DFT results

The (001) surface of La3VO5(OH)3 (P21/m) (ending in 2 O over OH3) was studied in r2SCAN+U, where its perpendicular relaxation of the outermost oxygen atoms away from the slab's central plane equals 0.28 Å.

Within r2SCAN+rVV10, Y6PTe3Se2 (C2/m) (remark: metallic, and in good metals electrons carry most of the heat) is found to have a K/μ of 1.79, a vl of 4.71 km s⁻¹, a vt of 2.66 km s⁻¹, a Debye velocity of 2.96 km s⁻¹, a Debye temperature of 297 K and a minimum lattice thermal conductivity κ_min of 0.63 W/(m K).

Hf5Sn3Se (#193) was studied in r²SCAN, where its resistivity × MFP, worst axis equals 45.4 ×10⁻¹⁶ Ω m².

PdPt9Cu2 (P4/mmm) was studied in r²SCAN, where its number of electrons in occupied 4d states per Pd atom equals 9.3, its centroid of the occupied Pd 4d PDOS (EF = 0) equals -2.80 eV, its number of electrons in occupied 5d states per Pt atom equals 9.0, its centroid of the occupied Pt 5d PDOS (EF = 0) equals -3.37 eV, its number of electrons in occupied 3d states per Cu atom equals 9.7 and its centroid of the occupied Cu 3d PDOS (EF = 0) equals -2.20 eV.

Within r2SCAN+U, Cs2NaPuF6 (#225) is found to have a calculated bandgap of 2.35 eV.

Mn3B4 (#71) was studied in r²SCAN, where its lattice parameter a equals 2.943 Å, its b-axis length equals 3.004 Å and its c lattice constant equals 12.876 Å. In experiments on it, a = 2.96, b = 3.032, c = 12.86 Å (diffraction, on the paper's own axes).

Ge 3d in Ti4GeSi3 (#11) (reference: germanium, in space group 227) was studied in r²SCAN, where its core-level binding energy referenced to the Fermi level equals 28.70 eV, its core-level shift equals -0.66 eV, its initial-state contribution to the core-level shift equals -0.43 eV and its core-hole screening contribution to the binding energy shift equals -0.23 eV.

Within r2SCAN0, cubic perovskite strontium titanate (remark: without LO-TO splitting) is found to have a maximum zone-center phonon frequency (no LO-TO splitting) of 552 cm⁻¹. Experiment gives it a highest zone-centre phonon of 546 cm⁻¹ (cubic perovskite, earlier experimental reports).

AuTl3Bi (P42/mnm) was studied in r²SCAN, where its calculated bandgap equals 0.00 eV.

ZrNbPt4 (#12) was studied in r²SCAN, where its CIE L* equals 75, its CIELAB red-green coordinate a* equals -1, its CIELAB yellow-blue coordinate b* equals -4 and its chroma (C*ab) equals 4.

Within r2SCAN+U+rVV10, KLiMoCl6 (#9) is found to have a TC of 4.9 K, a T_ord (mean field) of 8.6 K, a θCW of 8.6 K, a magnon energy bandwidth of 4.9 meV, a spin-wave stiffness of 9.3 meV Å² and an exchange stiffness coefficient of 0.03 pJ/m.

Within PBEsol+D3(BJ)-ATM, bcc argon (#229) (remark: doubtful) is found to have a directionally averaged hole effective mass (harmonic mean) of 3.275 m₀.

Within r²SCAN, Ti5Ga3O (#193) is found to have a modulus of rigidity of 96 GPa and a Young's modulus (Y) of 236 GPa.

Sc2SbO2 (#139) was studied in r²SCAN, where its 11 component of the elastic stiffness tensor in Voigt notation equals 169 GPa, its 12 component of the elastic stiffness tensor in Voigt notation equals 103 GPa, its 13 component of the elastic stiffness tensor in Voigt notation equals 37.0 GPa, its 33 component of the elastic stiffness tensor in Voigt notation equals 151 GPa, its 44 component of the elastic stiffness tensor in Voigt notation equals 16.6 GPa and its 66 component of the elastic stiffness tensor in Voigt notation equals 77.4 GPa.

Within r2SCAN+rVV10, PaHI6 (#12) is found to have a V/N of 40.0 Å³/atom.

Within r²SCAN, the (100) surface of V3W2Re2Os2Al (I4/mmm) is found to have a γ_surf of 3.19 J/m2.

Within HSE, CuOs2F12 (#2) is found to have a calculated smallest direct gap of 3.41 eV.

Within DD-PBE0, Ca2AsF (#59) (at the lattice parameters of Ca2PF) is found to have a calculated min. direct gap of 1.893 eV.

Within r2SCAN+U, FeCrIrO6 (P-31c) is found to have a K/μ of 2.26, a vl of 6.49 km s⁻¹, a vt of 3.42 km s⁻¹, a Debye velocity of 3.83 km s⁻¹, a Debye temperature of 525 K and a minimum lattice thermal conductivity κ_min of 1.6 W/(m K).

Within r²SCAN, Sc2CAs (#194) is found to have a D(EF) of 0.24 per eV per atom.

Within r²SCAN, ZnCdSSe (#8) (1 GPa) is found to have a static εr of 9.1.

Sc12AgIn3 (#123) was studied in r²SCAN, where its calculated density equals 4.51 g cm⁻³.

YMnGa (#62) was studied in r²SCAN, where its gallium electric field gradient (Vzz) equals -2.70 ×10²¹ V/m², its electric field gradient asymmetry η at the gallium nucleus equals 0.79, its Ga NQCC (absolute value) equals 11.2 MHz and its position of the highest-frequency peak in the gallium NQR spectrum equals 6.14 MHz.

SrPd4Ag (#216) was studied in r²SCAN, where its N_4d(EF) of Sr in states/(eV·Sr atom) equals 0.32, its N_4d(EF) of Pd in states/(eV·Pd atom) equals 0.64 and its N_4d(EF) of Ag in states/(eV·Ag atom) equals 0.024.